DFT results

SrTi4N6 [Cmcm, no. 63]
functional: r²SCAN
Ti 3d electron count per atom (filled states): 2.2
occupied Ti 3d band center relative to the valence band maximum: -3.09 eV
N 2p electron count per atom (filled states): 4.2
occupied N 2p band center relative to the valence band maximum: -2.76 eV

Ac2NpN2Te2 [C2/m, no. 12]
functional: r²SCAN+rVV10 shifted to the HSE06 gap
static index of refraction (electronic only): 3.02
electronic dielectric constant: 9.10
refractive index at a wavelength of 589 nm: 2.54
birefringence Δn at long wavelengths: 0.746
birefringence (λ = 589 nm): 1.080
lowest photon energy with direct absorption coefficient α_dir ≥ 1 μm⁻¹: 0.97 eV

Sc2RhIr [P4/mmm, no. 123]
functional: r²SCAN
worst-axis ρ0λ: 20.8 ×10⁻¹⁶ Ω m²

Ta2TeS3 [P2_1/m, no. 11]
functional: r²SCAN
formation enthalpy: -0.99 eV/atom

CrRu2Zn [Fm-3m, no. 225], at a pressure of 10 GPa
functional: GGA-PBEsol
lowest Γ-point phonon frequency excluding acoustic modes (imaginary reported as negative): 69.31 cm⁻¹

Sr2YbSbBr3 [P4/mmm, no. 123]
functional: r²SCAN+rVV10
mean net atomic charge of Sr from Bader analysis: 1.49 e
mean net atomic charge of Yb from Bader analysis: 1.47 e
mean net atomic charge of Sb from Bader analysis: -1.94 e
mean net atomic charge of Br from Bader analysis: -0.84 e

Rb2Li2SiO4 [P-1, no. 2], temp. 300 K
functional: r²SCAN
third-order force as a percentage of the second-order force for classical thermal displacements: 18
percentage share of four-phonon interactions in the scattering of heat-conducting phonons: 14
100 × κC/(κP + κC): 23

CaHg2Te3 [Cc, no. 9]
functional: r²SCAN+rVV10
mass density: 6.06 g/cm^3
E_hull (compound itself excluded from the hull): 147 meV/atom
cohesive energy per atom: 2.45 eV/atom

BaTaF7 [Pa-3]
functional: r²SCAN0
total magnetic moment per atom: 0.00 μB per atom

Sc2CuAgO4 [C2/m], at 1.5 GPa
functional: r²SCAN
directional harmonic mean hole mass ⟨1/mh*⟩⁻¹: 1.338 m_0

Cr2B [Pnma]
functional: r²SCAN
formation enthalpy: -0.15 eV/atom

Sr2Rh4ZnGa3 [P-4m2, no. 115]
functional: r²SCAN
Rh 4d electron count per atom (filled states): 8.6
occupied Rh 4d band centre relative to EF: -2.05 eV
Zn 3d electron count per atom (filled states): 10
occupied Zn 3d band centre relative to EF: -7.04 eV
Ga 4s electron count per atom (filled states): 1.3
occupied Ga 4s band centre relative to EF: -6.59 eV

MgNiRh14 [P4/mmm]
functional: r²SCAN
theoretical E_gap: 0.00 eV

CuAg4 [C2/m, no. 12]
functional: r²SCAN
CIELAB lightness: 95
CIE 1976 a* coordinate: 0.00
CIE b*: 13
chroma (C*ab): 13

Ca3LaSi8 [P-4m2, no. 115]
functional: r²SCAN
unscreened intraband plasma energy: 3.64 eV
minimum unscreened plasma energy over polarizations: 2.00 eV
lowest bulk plasmon energy: 14.87 eV
plasmonic figure of merit −ε′/ε″ at 633 nm: 0.10
solar-weighted absorptance of an optically thick sample: 42 %
fraction of daylight transmitted by a 10-nm-thick film: 32 %

SrZn4Ge3 [P4/mmm]
functional: r²SCAN
remark: metallic, and in good metals electrons carry most of the heat
B/G ratio: 2.12
longitudinal wave velocity: 4.24 km s⁻¹
transverse sound velocity: 2.28 km s⁻¹
mean sound velocity vm: 2.55 km s⁻¹
Debye temperature: 283 K
minimum lattice thermal conductivity: 0.68 W/mK

ZnSnO2 [C2/m, no. 12], temp. 300 K
functional: r²SCAN
lattice thermal conductivity along the a axis: 0.83 W/mK
b-axis lattice thermal conductivity: 3.4 W/mK
κL along c: 1.2 W/mK

NdFe3(BO3)4 [R32]
functional: r²SCAN+U
remark: 4f levels left out
theoretical minimum direct band gap: 2.66 eV

Ca2Ag2Sn [C2/c], 119Sn Mössbauer spectrum
functional: r²SCAN
isomer shift at Sn nuclei (CaSnO3 or SnO2 standard): 1.78 mm/s
quadrupole splitting (QS) at the Sn site: 0.19 mm/s
Sn-site Vzz: -2.22 ×10²¹ V/m²
asymmetry parameter of the electric field gradient at Sn: 0.20

YbNiIn2 [Cmcm, no. 63]
functional: r²SCAN
worst-axis ρ0λ: 15.5 ×10⁻¹⁶ Ω m²

NbO2 [P2_1/c, no. 14], hole carriers
functional: r²SCAN + SOC
remark: The undoped crystal's own electrons and holes change the coefficient by 10 μV/K or more up to 10¹⁸ per cm³ at 300 K, up to 10²⁰ at 600 K and up to 10²¹ at 900 K, and the second set's often at heavier doping and lower temperature too. Those values, of which some even have their sign reversed, hang on the gap, and on giving electrons and holes the same relaxation time. r2SCAN usually makes a gap too narrow. HSE06 gives these bands a gap of 0.99 eV
maximum PF/τ at room temperature: 13 ×10¹⁰ W/(m K² s)
maximum PF/τ at 600 K: 19 ×10¹⁰ W/(m K² s)
maximum PF/τ at 900 K: 13 ×10¹⁰ W/(m K² s)

Y2PdAg [P4/mmm, no. 123]
functional: r²SCAN
electronic density of states at the Fermi level N(EF): 0.71 per eV per atom

VTa4MoC6 [P-3m1, no. 164]
functional: GGA-PBEsol
lowest Γ-point phonon frequency excluding acoustic modes (imaginary reported as negative): 78.45 cm⁻¹

La4GaPS2 [P2/m, no. 10]
functional: r²SCAN+rVV10
modulus of rigidity (G): 38.9 GPa
E: 98.7 GPa
Poisson ratio: 0.27
mass density: 5.47 g/cm^3
bulk modulus of elasticity: 70.8 GPa
universal anisotropic index: 1.3

vaterite-type GdBO3 [C2/c, no. 15]
functional: r²SCAN
remark: the magnetic order is undecided
maximum on-site magnetic moment: 6.87 μ_B
saturation magnetization: 0.00 T
energy change from FM to the most stable non-FM ordering: -2 meV per magnetic atom
experimental value: saturation moment per atom = 1.32 μB (powder, 2 K, magnetisation saturated in 9 T)

Ag5SF5 [C2/m, no. 12]
functional: r²SCAN
electronic density of states at the Fermi level N(EF): 0.43 per eV per atom

Nb2BeGe [P21/m]
functional: r²SCAN
Be-site Vzz: 0.11 ×10²¹ V/m²
asymmetry parameter of the electric field gradient at Be: 0.60
abs(CQ) for Be: 0.136 MHz
highest nuclear quadrupole resonance frequency of beryllium: 0.072 MHz
Ge-site Vzz: -1.34 ×10²¹ V/m²
asymmetry parameter of the electric field gradient at Ge: 0.42

D03 Fe3Ge, +1% (110) biaxial strain
functional: MACE-MPA-0 (machine-learned potential)
lowest Γ-point phonon frequency excluding acoustic modes (imaginary reported as negative): 184.2 cm⁻¹

Zr3Ti2Ga3 [P6_3/mcm, no. 193]
functional: r²SCAN
Zr-site Vzz: -5.41 ×10²¹ V/m²
asymmetry parameter of the electric field gradient at Zr: 0.26
abs(CQ) for Zr: 23.0 MHz
highest nuclear quadrupole resonance frequency of zirconium: 6.81 MHz
Ti-site Vzz: -2.10 ×10²¹ V/m²
asymmetry parameter of the electric field gradient at Ti: 0.00

SrMg2Bi2 [P-3m1, no. 164], Li_Mg, growth conditions most conducive to defect formation
functional: r²SCAN+rVV10 with HSE06 band edges
formation energy in the 0 charge state with the Fermi level at the valence band maximum: 0.49 eV
formation energy in the -1 charge state with the Fermi level at the valence band maximum: 0.51 eV

NaS2 [I-42d, no. 122], As_S, Wyckoff position 16e at (0.12, 0.65, 0.65)
functional: HSE06
(+/0) charge transition level above the VBM: 0.88 eV
donor ionization energy (+/0): 2.21 eV
acceptor ionization energy (0/-): 1.78 eV
(0/-) charge transition level below the CBM: 1.31 eV

HgAlSe [P-6m2, no. 187]
functional: r²SCAN+rVV10
formation enthalpy: -0.46 eV/atom